Measured properties

## BAs (zincblende, F-43m, 8 atoms per cell, 298 K)
Measured results
unit-cell volume: 108.9 Å³

## Nb2AlC (P63/mmc, 8 atoms per cell)
Measured results
unit-cell volume: 115.3 Å³

## CuH4SeO5 (P212121, 44 atoms per cell, diffraction)
Measured results
unit-cell volume: 450.6 Å³

## La2O3 (La2O3 type (D5_2), P-3m1, 5 atoms per cell)
Measured results
unit-cell volume: 81.73 Å³